Computed values

tetragonal CuPd3Sc4 in P4/mmm by r2SCAN -> resistivity times mean free path along worst axis 20.5 ×10⁻¹⁶ Ω m²
orthorhombic Ru3Ba4O10 in Cmce by r2SCAN -> rms displacement at 298 K (O, a) 0.096 Å, rms displacement at 298 K (O, b) 0.094 Å, rms displacement at 298 K (O, c) 0.100 Å
orthorhombic Cu2Hf in Imma, spin polarisation off by r2SCAN -> formation energy -0.1 eV per atom
Ca4Bi2O in I4/mmm by r2SCAN+rVV10 -> powder d 0.00 pm/V, largest d with pump and harmonic polarised alike 0.00 pm/V
monoclinic VMgKBr6 in C2/c by r2SCAN+U+rVV10 -> site moments (V) 1.85 μB
tetragonal CdNa2SiS4 in I-4 by r2SCAN -> formation energy -1.1 eV per atom
BiOF in R-3m, at 6 GPa by PBEsol -> volume 14 Å³ per atom [lab value: BiOF (P4/nmm) at ambient pressure: volume 14.66 Å³/atom (diffraction)]
monoclinic SnPb2F8 in C2/m by r2SCAN -> field gradient Vzz (Pb) 15.0 ×10²¹ V/m², field gradient's asymmetry (Pb) 0.97, field gradient Vzz (Sn) -7.50 ×10²¹ V/m², field gradient's asymmetry (Sn) 0.00
La2CoAu in R-3m by r2SCAN -> absorption of a small sphere in water (400 to 700 nm) 18 μm²/μm³, absorption of a small sphere in water (700 to 1350 nm) 4.0 μm²/μm³
Th2MnIr2 in Immm by r2SCAN -> density 13.86 g/cm³, energy above competing phases 84 meV/atom, cohesive energy 6.64 eV/atom, states at Fermi level 0.59 per eV per atom
V7Cr in I4/mmm by r2SCAN -> colour CIELAB (L*) 79, colour CIELAB (a*) -3, colour CIELAB (b*) 3, colour CIELAB (C*) 4
monoclinic VMnTe4 in P2/m by r2SCAN+rVV10 -> nearest neighbours (Mn–Te) 2.69 Å, nearest neighbours (V–Te) 2.71 Å
orthorhombic AlGaY2Ge in Pmmn by r2SCAN -> mean Bader charge (Y) 1.62 e, mean Bader charge (Ga) -1.87 e, mean Bader charge (Al) 0.83 e, mean Bader charge (Ge) -2.20 e
Ta4Cr, (100) film, about 7 Å thick ({210} on the underlying cubic axes) by r2SCAN -> density of states within about 0.2 eV of the Fermi level 1.044 states/eV per atom
orthorhombic ZrIBr2 in Ama2 by HSE06 -> theoretical band gap 0.7 eV
Ti3TaRu4 in Pmmm by r2SCAN -> elastic constant (C44) 158 GPa, elastic constant (C55) 98.8 GPa, elastic constant (C66) 99.0 GPa
triclinic In2HgSe2Br3 in P-1 by r2SCAN+rVV10 -> shear modulus 5 GPa, Young's modulus 13 GPa
triclinic Y3Sr2Ba4Sb3O18 in P1 by r2SCAN -> mean Bader basin volume (Ba) 22.5 Å³, mean Bader basin volume (Sr) 17.5 Å³, mean Bader basin volume (Y) 11.8 Å³, mean Bader basin volume (Sb) 8.7 Å³, mean Bader basin volume (O) 14.2 Å³
tetragonal Rh9IrTi2 in P4/mmm, neutral Ti on the Ir site (Ti_Ir), 48-atom cell, chemical potentials of the pure elements by r2SCAN (remark: doubtful) -> formation energy -2.8 eV
AgCd2GaS4 in I-42m, (100) surface, 14.4 Å film by HSE06 -> surface energy 0.6 J/m²
mullite-type Mn2YO5 by r2SCAN+U -> bulk over shear modulus 1.94, longitudinal sound speed 7.49 km/s, transverse sound speed 4.14 km/s, mean sound speed 4.61 km/s, Debye temperature 618 K, minimum lattice thermal conductivity 1.8 W/(m K)
cubic HfMg6S8 in Fm-3m by r2SCAN -> mean electron effective mass 0.88 electron masses
Ba2Cu3Zn in Fmmm by r2SCAN -> formation energy 0.0 eV per atom
cubic Ga6MnTb2 in Fm-3m by r2SCAN -> mean Bader charge (Tb) 1.49 e, mean Bader charge (Mn) 0.27 e, mean Bader charge (Ga) -0.54 e
CrVO4-type indium phosphate, C dopant on an O site (C_O), Wyckoff position 8f (0, 0.25, 0.06) by r2SCAN with HSE06 band edges -> emission width at 300 K (electron capture at charge +2) 0.93 eV
tetragonal Ga3ZnLa in I-4m2 by PBEsol -> Poisson's ratio (Hill average) 0.336, longitudinal speed of sound in a polycrystal 4.080 km/s, transverse speed of sound in a polycrystal 2.028 km/s, elastic Debye temperature 252.7 K
Cs2Li2PuO6 in R-3m by r2SCAN -> r2SCAN gap without the coupling 0.68 eV
orthorhombic RuCr5Ta6 in Immm by r2SCAN -> magnetisation 0.21 T, spin polarisation at Fermi level -61 %
rhombohedral Ba8NSe3S3 in R-3m by r2SCAN+rVV10 -> log moment slope with log volume 0.45, hydrostatic bulk modulus 40.0 GPa
triclinic Ga8PGeAs5Sb in P1, pair in the close arrangement by r2SCAN (remark: doubtful: the reference from which the result counts may be unsound) -> interaction energy of the pair (negative for attraction) 0.029 eV
NiSi(001) film on Si(001) substrate, Zr on the Ni site at the interface, 0.56 × 10¹⁴ atoms per square centimeter by r2SCAN (remark: another sort of site lies lower; the contact is strongly strained; an idealized interface; this method failed its lab check) -> segregation energy (from the interior of NiSi) -2.53 eV
tetragonal AlFeNa2O4 in I-4 by r2SCAN+U -> bulk modulus 77 GPa